DFT (r2SCAN) predicts that AgBSe2 (space group C2/c) has a computed least direct gap of 1.70 eV.

hybrid DFT (HSE06) predicts that AgScTe2 (space group P-4m2) has a computed least direct gap of 2.56 eV, a computed band gap with spin-orbit coupling of 1.86 eV and a computed least direct gap with spin-orbit coupling of 2.39 eV.

hybrid DFT (HSE06) predicts that Ba10Cu5O17 (space group P-1) has a computed least direct gap of 1.12 eV.

hybrid DFT (HSE06) predicts that Ba3SiO5 (space group I4/mcm) has a computed least direct gap of 5.00 eV.

DFT (r2SCAN) predicts that Cs2TlGaF6 (space group Fm-3m) has a computed least direct gap of 5.93 eV and a computed band gap with spin-orbit coupling of 4.99 eV.

r²SCAN+rVV10 gives C8H6Cl2CuN2 (space group C2/m) a computed least direct gap of 1.47 eV.

DFT (r2SCAN) predicts that Rb2XeF8 (space group Imm2) has a computed least direct gap of 3.69 eV and a computed band gap with spin-orbit coupling of 3.32 eV.

As measured, Cd0.25Zn0.75S (alloy, P63mc) has a band gap of 3.2 eV (film, optical absorption). GW (G0W0 from r²SCAN) gives ordered Cd0.25Zn0.75S (space group P-43m) a computed least direct gap of 3.21 eV, a quasiparticle weight at valence top of 0.78, a quasiparticle weight at conduction bottom of 0.81, a computed band gap with spin-orbit coupling of 3.20 eV and a computed least direct gap with spin-orbit coupling of 3.20 eV.

r²SCAN+rVV10 gives K2Cu2Cl7 (space group P-1) a computed least direct gap of 0.47 eV.

hybrid DFT (HSE06) predicts that Sr2BiGaO6 (space group P21/c) has a computed least direct gap of 2.00 eV, a computed band gap with spin-orbit coupling of 2.00 eV and a computed least direct gap with spin-orbit coupling of 2.02 eV.

hybrid DFT (HSE06) predicts that C4H7N5O (space group P-1) has a computed least direct gap of 4.18 eV and a computed band gap with spin-orbit coupling of 3.85 eV.

hybrid DFT (HSE06) gives C17H8F3N5 (space group P-1) a computed least direct gap of 1.53 eV and a computed band gap with spin-orbit coupling of 1.53 eV.